Calculated properties

formula, space group, case, theory, remark, calculated band gap Eg [eV], lab value
Ca3LaH9, "P3m1, No. 156", -, DD-r2SCANH with spin-orbit coupling, -, 2.8, -
ordered Mg0.5Cd0.5GeAs2, "I-4, No. 82", -, B1WC, -, 1.0, -
C2H6N10S2, P-1, at 4.5 GPa, PBEsol+D3(BJ), -, 1.6, -
Tm2Ge2O7 (thulium digermanate), "P4_12_12, No. 92", -, HSE06 hybrid DFT, 4f levels left out, 5.8, -
BaNiC2, "Amm2, No. 38", -, HSE06 hybrid DFT, -, 0.9, -
ordered Na0.5Li0.5InCl2, "P1, No. 1", -, r2SCAN+rVV10, -, 1.6, -
KCu3P3O8F6, "C2/c, No. 15", -, r2SCAN meta-GGA, -, 1.1, -
1T-SnSe2, P-3m1, -, HSE06+D3, -, 1.1, "band gap 1.0 eV (1T layered hexagonal (trigonal), optical absorption)"
Ti2Ta2NbWCo2, "P-4m2, No. 115", 1:1 superlattice, HSE06 hybrid DFT, -, 0.0, -
Y2CoNi4Si3, "P-4m2, No. 115", -, mBEEF, -, 0.0, -
MgHgSe2, Pmn21, -, HSE06 hybrid DFT, -, 1.3, -
Pb5Mg2Se2Te5, "R3m, No. 160", "+1.5% equibiaxial strain in (0001), other strain components zero", r2SCAN meta-GGA, -, 0.9, -
HMgOF, "Pmn2_1, No. 31", -, HSE06 hybrid DFT, -, 7.1, -
Li2Ba2CeSe5, C2/m, -, HSE06 hybrid DFT, -, 1.8, -
SiO2 (silicon(IV) oxide), "P2_1/c, No. 14", -, DFT (PBEsol), -, 5.6, SiO2 (amorphous): band gap 9.1 eV
BaSn2Cl6, "C2/m, No. 12", -, HSE06 hybrid DFT, -, 4.0, -
Sr3PuTe4, "P4/mmm, No. 123", -, HSE06 hybrid DFT, -, 0.0, -
ZrCoSiH, "P4/nmm, No. 129", -, r2SCAN meta-GGA, -, 0.0, -
Co6Pd, I4/mmm, "(100) surface, 5.1 Å film", r2SCAN meta-GGA, -, 0.0, -
CsFeO4, "Pnma, No. 62", -, HSE06 hybrid DFT, -, 1.8, -
Rb2AgBiCl6 (rubidium silver bismuth chloride), "I4/m, No. 87", -, HSE06 hybrid DFT, -, 3.2, -
Na4In4Po3Te, "Cm, No. 8", -, HSE06 hybrid DFT, -, 0.0, -
PtCo2Rh3Al6, "Cmmm, No. 65", -, HSE06 hybrid DFT, -, 0.0, -
CaZrGeO5, C2/c, "+1.6% biaxial strain in the (001) plane, other dimensions held", HSE06 hybrid DFT, -, 5.5, -
CuClI, "P-1, No. 2", -0.75% uniaxial deformation along [100], r2SCAN+D3(BJ), -, 0.0, -
WPtS2Se2, "Pm, No. 6", -, HSE06+D3(BJ), -, 0.0, -
Sc5GeTe5, "C2/m, No. 12", -, HSE06 hybrid DFT, -, 0.0, -
InNbMoTe4, "Pbcm, No. 57", -, HSE06 hybrid DFT, -, 0.5, -
Li12Mo5O20(AsO4), P1, -, HSE06 hybrid DFT, -, 1.8, -
C12H12Br3N2Sb, P-1, -, HSE06 hybrid DFT, -, 3.4, -
Ca2SnP, "Cmcm, No. 63", -, HSE06 hybrid DFT, -, 0.0, -
MgZn5O6, "Cm, No. 8", -, HSE06 hybrid DFT, -, 2.8, -